First-principles data

Gd3 I3 K1 N1 O2 [C2/m, #12] (site: Gd3) was studied in an estimate of Ce³⁺'s light (PBEsol ΔSCF and a learned potential's force constants, scaled to measurement), where its estimated energy of Ce³⁺'s 5d-4f emission equals 2.42 eV.